Simulation summary

DFT (r2SCAN) run on YbRu2Al10 in Cmcm finished: reflectivity for light of wavelength 450 nm = 58 %, reflectivity for light of wavelength 550 nm = 57 %, reflectivity for light of wavelength 633 nm = 56 %, reflectivity for light of wavelength 650 nm = 56 %
DFT (PBEsol) run on Ta3Ge in Cmcm finished: net magnetic moment μ = 0.0 μ_B/atom
r2SCAN, at 300 K with vibrations run on CaPd2Si in Pnma finished: phonon-corrected volume V at 300 K from the r2SCAN meta-GGA = 17.90 Å3/atom
r2SCAN+rVV10 run on BiZn3O3F5 in P21/m finished: cell volume per atom = 12 Å3/atom
DFT (r2SCAN) run on Nb4NiBi2 in I4/mcm finished: interband contribution to ε2 at 3 eV = 20, interband contribution to ε2 at 5 eV = 12
vdW-DF-cx run on lawrencite (ferrous chloride) finished: cell volume per atom = 20 Å3/atom; vs experimental value: volume 21.91 Å³/atom (diffraction)
DFT (r2SCAN) run on HfNb4S8 in P6_3/mmc finished: cell volume per atom = 19 Å3/atom
hybrid DFT (HSE06) run on Rb3MnO3 in P21/c finished: calculated E_gap = 3.0 eV
r2SCAN + SOC run on MgCd2ZnTe4 in I-4, hole carriers finished: Seebeck coefficient (1e+18 cm⁻³ doping, 900 K) = 643 μV K⁻¹, Seebeck coefficient (1e+19 cm⁻³ doping, 900 K) = 445 μV K⁻¹, Seebeck coefficient (1e+20 cm⁻³ doping, 900 K) = 253 μV K⁻¹, Seebeck coefficient (1e+21 cm⁻³ doping, 900 K) = 103 μV K⁻¹
DFT (PBEsol) run on SrMgIn4Pd2 in Immm finished: cell volume per atom = 23 Å3/atom
DFT (r2SCAN) run on ThSiC2 in Cmce finished: mass density = 8.31 g cm⁻³, cohesive energy per atom = 6.67 eV per atom
DFT (r2SCAN) run on Ni2Au3Zn4 in C2/m finished: principal EFG component Vzz at the Ni site = 2.47 ×10²¹ V/m², Ni-site field-gradient asymmetry parameter = 0.21, absolute value of eQV_zz/h at the nickel nucleus = 9.69 MHz, highest NQR transition frequency for Ni = 4.88 MHz